crystal	symmetry	system	functional	remark	result	measured
PdCu5Al2(010)	Pbam	-	r2SCAN	-	surface energy 1.8 J/m2	-
Y2PdGa(10-1)	P2_1/m	outermost layer Y, subsurface Y and Ga	r2SCAN	-	tensile surface stress averaged over directions 1.1 N/m	-
NdOCl (001) [P4/nmm]/Si (100) [Fd-3m], coincidence cell 4	-	-	r²SCAN+rVV10	-	shortest distance across 2.50 Å; interface dipole -0.301 eV	-
TiV2Sn	P4_2/mmc	-	r2SCAN	-	resistivity times mean free path along worst axis 35.8 ×10⁻¹⁶ Ω m²	-
SrScIn	-	(100)-oriented slab, about 7 Å thick (on the ordered crystal's own axes)	HSEsol	-	work function 3.4 eV	-
NpSn3	Pm-3m	+4.5% biaxial strain in the (001) plane	LDA	-	volume 24 Å³/atom	unstrained NpSn3 (Pm-3m): volume 24.77 Å³/atom (diffraction)
Sc2Rh4Ir2B	I4/mmm	-	r2SCAN	metallic, and in good metals electrons carry most of the heat	bulk over shear modulus 2.03; longitudinal sound speed 5.73 km/s; transverse sound speed 3.13 km/s; mean sound speed 3.49 km/s; Debye temperature 429 K; minimum lattice thermal conductivity 1.1 W/(m K)	-
CdAlGeAs3	C2	-	r²SCAN+rVV10	-	density 5.01 g/cm³; energy above competing phases 22 meV/atom; cohesive energy 3.32 eV/atom	-